Fe2Ge3 [P-4c2, #116] was studied in AM05, where its lattice constant a equals 5.459 Å and its c-axis lattice parameter equals 8.815 Å. Experiment gives it a = 5.585, c = 8.94 Å.
Within r2SCAN+rVV10, Sn2CdMg3O6 [P4mm, #99] is found to have a lattice constant a of 3.922 Å, a c-axis lattice parameter of 12.52 Å, a density ρ of 4.473 g/cm^3 and an average nearest-neighbor distance ⟨dNN⟩ of 2.061 Å.
VNa3B6O13 [P212121, #19] was studied in revPBE+D3, where its lattice constant a equals 7.687 Å, its b lattice parameter equals 10.245 Å and its c-axis lattice parameter equals 12.491 Å. Experimentally, it has a = 7.736, b = 10.188, c = 12.57 Å (273 K, diffraction, on the paper's own axes).
SnMg3Si2O8 [C2/m, #12] was studied in hybrid DFT (HSE06), where its lattice constant a equals 11.78 Å, its b lattice parameter equals 5.825 Å, its c-axis lattice parameter equals 4.952 Å, its density ρ equals 3.689 g/cm^3, its average nearest-neighbor distance ⟨dNN⟩ equals 1.779 Å and its conventional unit-cell parameter β equals 95.15 °.
W4S3Se5 [Pm, #6] was studied in r2SCAN+D3(BJ), where its lattice constant a equals 5.626 Å, its b lattice parameter equals 3.249 Å, its c-axis lattice parameter equals 12.83 Å, its density ρ equals 8.684 g/cm^3, its average nearest-neighbor distance ⟨dNN⟩ equals 2.458 Å and its conventional unit-cell parameter β equals 90.02 °.
Na2B8O13 [P21/c, #14] was studied in DFT (r2SCAN), where its lattice constant a equals 8.380 Å, its b lattice parameter equals 17.788 Å, its c-axis lattice parameter equals 6.502 Å and its lattice parameter β equals 97.52 °.
Within DFT-PBEsol, Mn3Ta2Ge [R-3m, #166] (spins parallel) is found to have a lattice constant a of 4.821 Å, a c-axis lattice parameter of 11.89 Å, a density ρ of 12.48 g/cm^3 and an average nearest-neighbor distance ⟨dNN⟩ of 2.548 Å.
Within DFT-PBEsol, AlZn2 [Cmcm, #63] is found to have a lattice constant a of 7.542 Å, a b lattice parameter of 4.985 Å, a c-axis lattice parameter of 4.927 Å, a density ρ of 5.656 g/cm^3, an average nearest-neighbor distance ⟨dNN⟩ of 2.509 Å and an average distance between Zn and its 12 nearest neighbours of 2.854 Å.
Within DFT (r2SCAN), PtSrTeO6 [P312, #149] (-4.5% biaxial strain in the (0001) plane) is found to have a lattice constant a of 4.996 Å, a c-axis lattice parameter of 5.674 Å, a density ρ of 6.854 g/cm^3, an average nearest-neighbor distance ⟨dNN⟩ of 1.992 Å, a min. O–1NN distance of 1.922 Å and a distance from O to its farthest first-shell neighbor of 1.986 Å.
body-centered cubic Nb was studied in DFT-PBE, where its lattice constant a equals 3.309 Å. In the lab, it shows a = 3.301 Å (bcc, 293 K, hydrogen free).
InPd [Pm-3m, #221] was studied in PBE+D3, where its lattice constant a equals 3.259 Å. Experimentally, it has a = 3.243 Å.
Within DFT (r2SCAN), Ga2Pd4ZrSc [P-6m2, #187] is found to have a lattice constant a of 4.281 Å and a c-axis lattice parameter of 8.574 Å.
NiCsO2 [Cmcm, #63] (spins ferromagnetic) was studied in DFT (r2SCAN), where its lattice constant a equals 5.326 Å, its b lattice parameter equals 12.16 Å, its c-axis lattice parameter equals 5.390 Å, its density ρ equals 4.256 g/cm^3 and its average nearest-neighbor distance ⟨dNN⟩ equals 2.102 Å.
Al3Ni [C2/m, #12] (+1% uniaxial strain along [100]) was studied in DFT (r2SCAN), where its lattice constant a equals 8.976 Å, its b lattice parameter equals 2.760 Å, its c-axis lattice parameter equals 4.593 Å, its density ρ equals 4.178 g/cm^3, its average nearest-neighbor distance ⟨dNN⟩ equals 2.567 Å and its min. Al–1NN distance equals 2.543 Å. Experimentally, unstrained Al3Ni (ε, Pnma) has a density of 3.95 g/cm³.
Within DFT (r2SCAN), Al3Ag [P4/nmm, #129] is found to have a lattice constant a of 2.860 Å, a c-axis lattice parameter of 15.91 Å, a density ρ of 4.817 g/cm^3, an average nearest-neighbor distance ⟨dNN⟩ of 2.828 Å and a closest atom–atom distance of 2.819 Å.
Within DFT (r2SCAN), Li_Zn (site 1 of 2) in ZnHgCdSe3 [P3m1, #156] (1 in 6) is found to have a lattice constant a of 4.237 Å, a c-axis lattice parameter of 20.85 Å, a doped-site bond distance d_avg, averaged over the 4 nearest neighbours of 2.601 Å and a change in cell volume per atom of -0.169 %.
Within DFT (r2SCAN), Al2Ga2Ca [P4/nmm, #129] is found to have a lattice constant a of 4.309 Å, a c-axis lattice parameter of 10.80 Å, a density ρ of 3.866 g/cm^3 and an average nearest-neighbor distance ⟨dNN⟩ of 2.690 Å.
NiMnTaTi [F-43m, #216] was studied in DFT (r2SCAN), where its lattice constant a equals 6.027 Å, its density ρ equals 10.39 g/cm^3, its average nearest-neighbor distance ⟨dNN⟩ equals 2.610 Å, its min. Ti–1NN distance equals 2.610 Å and its distance from Ti to its farthest first-shell neighbor equals 2.610 Å.
cubic GaSb was studied in DFT (r2SCAN), where its lattice constant a equals 6.133 Å. Measurements on it find a = 6.096 Å (zincblende, 300 K).
Within DFT (r2SCAN), Hf4C2SiGe [P-6m2] is found to have a lattice constant a of 3.280 Å and a c-axis lattice parameter of 13.42 Å.
Within HSE06+D3, wurtzite-stannite CdLi2GeS4 is found to have a lattice constant a of 7.671 Å, a b lattice parameter of 6.692 Å and a c-axis lattice parameter of 6.297 Å. In the lab, it shows a = 7.737, b = 6.85, c = 6.369 Å (single crystal, 295 K, single-crystal X-ray diffraction, on the paper's own axes).
Within DFT (r2SCAN), Ge_Al (next to 8 Al and 4 Mo) in Al12Mo2TiTa [Fmmm, #69] (1 in 24) is found to have a lattice constant a of 7.633 Å, a b lattice parameter of 7.602 Å, a c-axis lattice parameter of 16.80 Å, a doped-site bond distance d_avg, averaged over the 12 nearest neighbours of 2.770 Å and a change in cell volume per atom of 0.333 %.
Within DFT-PBEsol, PbSe2 [I4/mcm] is found to have a lattice constant a of 6.375 Å and a c-axis lattice parameter of 7.738 Å. In experiments on it, a = 6.427, c = 7.703 Å (powder X-ray diffraction).
Zr_Ca in Bi4Ti3Ca [Fmmm, #69] (1 in 4) was studied in DFT (r2SCAN), where its lattice constant a equals 5.885 Å, its b lattice parameter equals 10.35 Å, its c-axis lattice parameter equals 25.05 Å, its doped-site bond distance d_avg, averaged over the 17 nearest neighbours equals 3.595 Å and its change in cell volume per atom equals -2.262 %.